Computed values

Within r²SCAN+rVV10, 2H-silver aluminate is found to have a mean atomic volume of 10.9 Å³ per atom. Experiment gives AgAlO2 (P63/mmc) a volume of 11.09 Å³/atom (diffraction).
Within r²SCAN+rVV10, BiIn₅Pt₃ (P3m1) is found to have a fraction of incident solar radiation absorbed by a flat surface of 30 % and an intermediate principal plasma energy normalized to the largest of 1.
Mg5Au2Zn5 (Pm) was studied in GGA-PBEsol, where its mean atomic volume equals 17.8 Å³ per atom.
PbPtF6 (R-3) was studied in GGA-PBE, where its calculated density equals 7.53 g/cc, its energy relative to the most stable decomposition products equals 21 meV per atom and its cohesive energy per atom equals 3.71 eV atom⁻¹. Experiment gives PbPtF6 (BaGeF6 type, R-3m) a density of 7.98 g/cm³ (powder).
Within GGA-PBEsol, zincblende aluminum arsenide (F4̄3m) (-2% uniaxial strain along [111]) (remark: without LO-TO splitting) is found to have a top zone-centre optical mode of 361 cm-1. Experiment gives unstrained AlAs (zinc blende, F-43m) a highest zone-centre phonon of 363 cm⁻¹ (Raman).
Within r²SCAN+D3(BJ), the (010) facet of ZnCdMgO₃ (Cm) (8.3 Å film) (remark: doubtful: it includes the strain energy of another functional's geometry) is found to have a surface energy of 1.32 J/m^2.
RhRu₃Ta₂B₄ (P1) was studied in GGA-PBE, where its ΔH_f equals -0.52 eV atom⁻¹.
Within r²SCAN+rVV10, CrPb₂S₂Br₂ (I4/mmm) is found to have a maximum local moment m_max of 3.25 Bohr magnetons and a saturation magnetic polarisation J_s of 0.00 T.
PdPbF₄ (I4/mcm) was studied in r²SCAN, where its mean atomic volume equals 15.6 Å³ per atom.
Within r²SCAN, TaTi₂S₃ (P6̄m2) is found to have a ΔH_f of -1.36 eV atom⁻¹.
NdZrAs (P4/nmm) was studied in r²SCAN, where its calculated density equals 7.17 g/cc, its energy relative to the most stable decomposition products equals 60 meV per atom and its DOS at E_F equals 0.53 per eV per atom.
tetragonal barium molybdate (at 12 GPa) was studied in HSE06@PBE, where its calculated band-gap energy equals 5.72 eV. When BaMoO4 (I41/a) at ambient pressure is measured, the band gap is 4.43 eV (Urbach fit of absorption edge).
AuMg₂LiF₈ (P1) was studied in HSE, where its calculated direct band gap equals 3.43 eV.
Within r²SCAN, ZnSrGeSe₄ (I222) is found to have a calculated direct band gap of 1.93 eV.
Within r²SCAN, CuCaP (P6₃/mmc) is found to have a ΔH_f of -1.00 eV atom⁻¹.
The (100) facet of NiPtSi₂ (Pmn2₁) (7.0 Å film) was studied in GGA-PBE, where its surface energy equals 1.56 J/m^2.
PdK₂H₆ (Fm3̄m) was studied in r²SCAN, where its ΔH_f equals -0.29 eV atom⁻¹.
Within PBEsol+DMFT at 600 K with a fixed double counting, AlMnLu (P4₁22) (double counting: fixed, kelvin: 600) is found to have a percentage of magnetic-ion-derived states at the poorer edge of the DMFT gap E_g, reported as 0 if E_g is zero or set by a wide band of 0.0 %.
Within r²SCAN, Sr₆YScB₆O₁₈ (R3̄) is found to have a ΔH_f of -3.19 eV atom⁻¹.
NiW₂Hf₃Si₃ (Amm2) was studied in r²SCAN, where its ΔH_f equals -0.70 eV atom⁻¹.
Within r²SCAN+D3(BJ)-ATM+SOC, MoNbTi₂N₄ (Cmmm) (remark: doubtful: it includes the strain energy of another functional's geometry) is found to have a ΔH_f of -1.34 eV atom⁻¹.
ilmenite sodium bismuthate was studied in r²SCAN, where its ΔH_f equals -1.28 eV atom⁻¹.
CrMoCl6 (P-31m) was studied in r²SCAN+U+rVV10, where its mean atomic volume equals 24.6 Å³ per atom.
sphalerite zinc selenide was studied in GGA-PBEsol, where its speed of sound (longitudinal, polycrystalline) equals 4.389 km/s, its polycrystalline transverse sound velocity equals 2.309 km/s and its Debye temperature Θ_D from the average sound velocity equals 272.6 K. As measured, it has a longitudinal speed of sound of 4.37 km/s, a transverse speed of sound of 2.46 km/s and a Debye temperature of 273 K (cubic, 300 K).